First-principles data

| Compound | Space group | Case | Theory | Remark | Result | lab value |
|---|---|---|---|---|---|---|
| TaTe4(100) on BaZrO3(100) | - | - | r2SCAN+rVV10 with HSE06 band edges | this method failed a lab check: a barrier's change between two metals on one substrate | electron barrier 3.02 eV; hole barrier 1.66 eV | - |
| amorphous TiO2 | - | As on Ti's site, mean over sites | hybrid DFT (HSE06) | this method failed its lab check; a learned potential made the glass | effective correlation energy U (charge 0) -1.29 eV | - |
| Re(0001) on ZrO2(−111) (baddeleyite structure) | - | - | r2SCAN+rVV10 with HSE06 band edges | - | electron barrier 1.63 eV | - |
| monoclinic MoTe2(001)/Ba2ZnAs2(010) stack | - | - | r2SCAN+rVV10 | this method failed a lab check: work of separation | work of separation 0.618 J/m² | - |
| Cs5HF4 | C2/m | - | DFT-PBEsol | - | formation energy -2.17 eV per atom | - |
| C6H8BrNO | P21/c | - | r2SCAN+SOC | - | valence spin splitting 0.00 meV; valence spin splitting coefficient α 0.00 eV Å; conduction spin splitting 0.00 meV; conduction spin splitting coefficient α 0.00 eV Å | - |
| Rb2TlTaS4 | I-4 | - | r2SCAN+rVV10 | - | nearest neighbours (Ta–S) 2.28 Å; nearest neighbours (Tl–S) 3.01 Å; nearest neighbours (Rb–S) 3.19 Å | - |
| orthorhombic inverse perovskite Sr3SiO | - | lithium replacing strontium, Wyckoff position 8d at (0.22, 0.03, 0.72) | r2SCAN+rVV10 with HSE06 band edges | - | transition level above valence band (0/-1) 0.01 eV; transition level below conduction band (0/-1) 0.70 eV | - |
| CaMg2Au4Zn | R-3m | - | DFT (r2SCAN) | - | shear modulus 20.5 GPa; Young's modulus 55.8 GPa; Poisson ratio 0.36; density 10.2 g/cm³; hydrostatic bulk modulus 61.3 GPa; universal anisotropy index 3.0 | - |
| SrSc2Pd3 | P4/mmm | - | DFT (r2SCAN) | - | states at the Fermi level 0.60 per eV per atom | - |
| LiMo2O5(AsO4) | Pmmn | - | DFT (r2SCAN) | - | field gradient Vzz (Li) 0.086 ×10²¹ V/m²; field gradient's asymmetry (Li) 0.22; quadrupole coupling size (Li) 0.083 MHz; highest NQR line (Li) 0.042 MHz; field gradient Vzz (Mo) 7.42 ×10²¹ V/m²; field gradient's asymmetry (Mo) 0.01 | - |
| MnS | Cmc21 | - | DFT-PBEsol | - | volume 19.3 Å³ per atom | MnS (F-43m): volume = 21.95 Å³/atom (diffraction) |
| Ba2AgScO4 | P4/mmm | p-type conduction | r2SCAN+SOC | - | Seebeck coefficient at 900 K (doping 1e+18 per cm³) 813 μV/K; Seebeck coefficient at 900 K (doping 1e+19 per cm³) 615 μV/K; Seebeck coefficient at 900 K (doping 1e+20 per cm³) 419 μV/K; Seebeck coefficient at 900 K (doping 1e+21 per cm³) 237 μV/K | - |
| BaIrZn3 | I4mm | - | PET-OMAD-S (machine-learned potential) | doubtful: it relaxed to a cell whose proportions differ from the given one's by over 8% | shear modulus (Hill average) 23.56 GPa; Young's modulus (Hill average) 62.56 GPa; elastic constant C11 99.38 GPa; elastic constant C12 23.72 GPa; elastic constant C13 52.86 GPa; elastic constant C33 93.30 GPa | - |
| baddeleyite-type HfO2 | - | niobium replacing hafnium | r2SCAN with HSE06 band edges | - | transition level above valence band (0/-1) 4.25 eV; transition level above valence band (-1/-2) 5.59 eV | - |
| ordered Hf2CTe0.5S0.5 | P-6m2 | - | DFT (r2SCAN) | - | volume 16.2 Å³ per atom | - |
| ordered Cs0.5Li0.5F | C2/c | - | hybrid DFT (HSE06) | - | calculated least direct gap 8.59 eV; calculated band gap with spin-orbit coupling 8.55 eV | - |
| InAs(100) with a CdSnAs2(100) overlayer, lattice match 3 | - | - | r2SCAN+rVV10 | not checked against measurements | valence offset (film less substrate) 0.06 eV; conduction offset (film less substrate) 0.04 eV | - |
| CaCoPoO5 | C2/c | - | r2SCAN+U | - | Neel temperature 42 K; mean field temperature 55 K; Curie Weiss temperature -29 K; magnon bandwidth 12 meV; fastest magnon speed 4.7 km/s; slowest magnon speed 2.9 km/s | - |
| Ti3Ni4Ga | P4/mmm | - | DFT (r2SCAN) | - | mean interband ε2 from 800 to 2500 nm 30 | - |
| Si0.5K0.25P0.25O1.75 glass | - | - | r2SCAN+rVV10 | a learned potential made the glass; this method failed its lab check; its conductivities tend to be low | Allen-Feldman thermal conductivity (100 K) 0.311 W/(m K); Allen-Feldman thermal conductivity (150 K) 0.399 W/(m K); Allen-Feldman thermal conductivity (200 K) 0.460 W/(m K); Allen-Feldman thermal conductivity (250 K) 0.506 W/(m K); Allen-Feldman thermal conductivity (400 K) 0.590 W/(m K); Allen-Feldman thermal conductivity (500 K) 0.623 W/(m K) | - |
| CaLa27Zr4 | Pm-3m | - | DFT (r2SCAN) | - | density of states within about 0.4 eV of the Fermi level 1.463 states/eV per atom | - |
| Rh(001) on SrO(001) (rock salt structure) | - | - | r2SCAN+rVV10 | this method failed a lab check: a work of adhesion's change between two substrates | work of separation 1.18 J/m²; work of adhesion (at most twice the metal's surface energy) 1.18 J/m²; contact angle 128 degrees | - |
| TlBe2(BO3)F2 | R32 | - | DFT (r2SCAN) | - | distance to the next valence band 0.82 eV | - |
| ScNiSn(210) surface | Pnma | non-spin-polarized | DFT (r2SCAN) | - | work function 3.86 eV | - |
| Ba2CdS3 | Pnma | - | r2SCAN+rVV10 | - | field gradient Vzz (Cd) -1.13 ×10²¹ V/m²; field gradient's asymmetry (Cd) 0.57 | - |
| ordered Sc2Se0.5S2.5 | C2/m | - | DFT (r2SCAN) | - | energy above hull 95 meV/atom; cohesive energy 5.41 eV/atom; density 3.14 g/cm³ | - |
| TmCrO3 | Pnma | at 600 K | r2SCAN+U | - | frequency below which heat is carried in 100 nm grains (50%) 74 cm-1; frequency below which heat is carried in 100 nm grains (90%) 315 cm-1 | - |
| Mn4SiO4(TeO3)Cl2 | P21/m | - | r2SCAN+U+rVV10 | - | nearest neighbours (Si–O) 1.63 Å; nearest neighbours (O–Te) 1.90 Å; nearest neighbours (Mn–O) 2.04 Å; nearest neighbours (Mn–Cl) 2.40 Å | - |
| Na3Mn2Te4 | C2/c | - | hybrid DFT (HSE06) | - | calculated band gap 0.00 eV | - |
| PbAs2O6 | P-31m | silicon replacing arsenic | r2SCAN with HSE06 band edges | further charges may be stable | zero phonon line (electron capture at charge 0) 3.66 eV; relaxation energy (electron capture at charge 0) 1.20 eV; mean phonon energy (electron capture at charge 0) 72 meV; lower bound on the Huang Rhys factor (electron capture at charge 0) 16.7; classical barrier to nonradiative capture (electron capture at charge 0) 1.27 eV; emission peak if radiative (electron capture at charge 0) 2.47 eV | - |
| GaTaO4 | Cmmm | electron carriers | HSE06+SOC | - | Seebeck coefficient at 600 K (doping 1e+18 per cm³) -554 μV/K; Seebeck coefficient at 600 K (doping 1e+19 per cm³) -358 μV/K; Seebeck coefficient at 600 K (doping 1e+20 per cm³) -176 μV/K; Seebeck coefficient at 600 K (doping 1e+21 per cm³) -70 μV/K | - |